Simulation summary

| Formula | Symmetry | System | Functional | Volume [Å³ per atom] | experimental value |
|---|---|---|---|---|---|
| Mg6CuIn2 | P-62m | - | r²SCAN | 20.9 | - |
| Se | Cmcm | - | rev-vdW-DF2 | 29.3 | Se (P21/c): volume = 28.47 Å³/atom (173 K, diffraction) |
| Zr2Ir | I4/mcm | - | PET-OMat-S (machine-learned potential) | 20.5 | - |
| MnCu5Au2 | I4/mmm | - | r²SCAN | 13.5 | - |
| In3Al2P5 | C2/m | +2.4% biaxial strain in the (001) plane | GGA-PBEsol | 19.1 | - |
| K2AuInCl6 | P1 | - | r2SCAN+rVV10 | 27.6 | - |
| Ca2PtCuAl4 | Amm2 | - | SevenNet-l3i5 (machine-learned potential) | 19.5 | - |
| Ba2PtSb2 | C2/m | - | r2SCAN+rVV10 | 33.3 | - |
| Cu3Ga4PS6 | R3 | - | r²SCAN | 18.8 | - |
| CaPbZn2F8 | I-4 | - | r²SCAN | 13.8 | - |
| Na3AgF3Br | Pm-3m | - | r²SCAN | 17.0 | - |
| Na2AgPmBr6 | R3 | - | r2SCAN+rVV10 | 29.9 | - |
| CsScIn2Br6 | P2_1/c | - | r2SCAN+rVV10 | 34.9 | - |
| TiRhAs | P-62m | - | GGA-PBEsol | 14.7 | TiRhAs (Pnma): volume = 14.88 Å³/atom (diffraction) |
| CoZn2Sn | P4_2/mnm | - | r2SCAN+rVV10 | 16.7 | - |
| LaMnPdSb2 | P4/nmm | - | r²SCAN | 23.8 | - |